Simulation summary

Compound & Symmetry & System & Theory & Remark & Result & experimental value \\
\hline
monoclinic Sc$_{4}$OsCl$_{4}$ & C2/c, No. 15 & T = 600 K & r2SCAN & - & median speed (heat carriers along the worst direction) 1.8 km/s; median lifetime (heat carriers along the worst direction) 4.9 ps & - \\
Sc6Rh7Ga16 & Fm-3m & - & r2SCAN & metallic, and in good metals electrons carry most of the heat & bulk over shear modulus 2.90; longitudinal sound speed 5.04 km/s; transverse sound speed 2.45 km/s; mean sound speed 2.75 km/s; Debye temperature 324 K; minimum lattice thermal conductivity 0.87 W/(m K) & - \\
tetragonal Cu$_{2}$AuGa & P4/mmm, No. 123 & - & r2SCAN & - & volume 13.8 Å³ per atom & - \\
tetragonal Eu$_{2}$HI$_{2}$F & P$\bar{4}$m2, No. 115 & - & r²SCAN+rVV10 shifted to the HSE06 gap & - & onset of direct absorption at 1 per μm 3.08 eV; calculated onset above band gap 0.12 eV; onset of direct absorption at 10 per μm 3.43 eV; direct absorption at 589 nm 0.00 per μm; efficiency of an ideal solar cell 0.5 μm thick by direct absorption 3.6 % & - \\
monoclinic GeSi$_{2}$O$_{6}$ & C2, No. 5 & - & r²SCAN, at 300 K with vibrations & - & volume at 300 K with vibrations by r2SCAN 13.07 Å³ per atom & - \\
anatase TiO$_{2}$ & - & - & HSE06 & - & volume 11.3 Å³ per atom & volume = 11.17 Å³/atom (diffraction) \\
cubic Fr$_{2}$PdBr$_{6}$ & Fm$\bar{3}$m, No. 225 & - & r²SCAN+rVV10 & - & electrons per atom (filled shells, Pd 4d) 8.5; band centre from the valence band top (filled shells, Pd 4d) -3.40 eV; electrons per atom (filled shells, Br 4p) 5.4; band centre from the valence band top (filled shells, Br 4p) -1.32 eV & - \\
HfS$_{3}$/HfS$_{2}$ heterobilayer & - & - & r²SCAN+rVV10 & - & binding energy 15.25 meV/Å²; spacing 3.382 Å; interface dipole -0.082 eV & - \\
cubic Pd$_{3}$Sc$_{2}$S$_{6}$ & Im$\bar{3}$m, No. 229 & - & HSE06 & - & calculated band gap 2.50 eV & - \\
cubic CsLiSn$_{2}$ & Fd$\bar{3}$m, No. 227 & - & r2SCAN & - & density 4.07 g/cm³; energy above competing phases 22 meV/atom; cohesive energy 2.54 eV/atom & - \\
berlinite-type GaPO$_{4}$ & - & - & r2SCAN & - & mean electron mass 0.51 electron masses & - \\
amorphous CaO on GaAs & - & - & r²SCAN with hybrid band edges & a learned potential made the glass; this method failed its lab check & electron barrier 1.295 eV; hole barrier 2.241 eV & - \\
Ni6GeSb & P-6m2 & (30-31) surface, no spin & r2SCAN & - & surface energy 1.62 J/m² & - \\
monoclinic KCuMnTe$_{3}$ & P2$_{1}$/m, No. 11 & - & r²SCAN+rVV10 & - & states at the Fermi level per eV per atom of its element (Cu 3d) 0.22; states at the Fermi level per eV per atom of its element (Mn 3d) 0.40; states at the Fermi level per eV per atom of its element (Te 5s) 0.014; states at the Fermi level per eV per atom of its element (Te 5p) 0.66 & - \\
hexagonal YNi$_{2}$Pt$_{3}$ & P6/mmm, No. 191 & - & r2SCAN & - & mean Bader basin volume (Y) 15.0 Å³; mean Bader basin volume (Ni) 11.9 Å³; mean Bader basin volume (Pt) 19.5 Å³ & - \\
tetragonal BaCu$_{2}$ & I4$_{1}$/amd, No. 141 & - & r2SCAN & - & absorption of a small sphere in water (400 to 700 nm) 27 μm²/μm³; absorption of a small sphere in water (700 to 1350 nm) 5.6 μm²/μm³ & - \\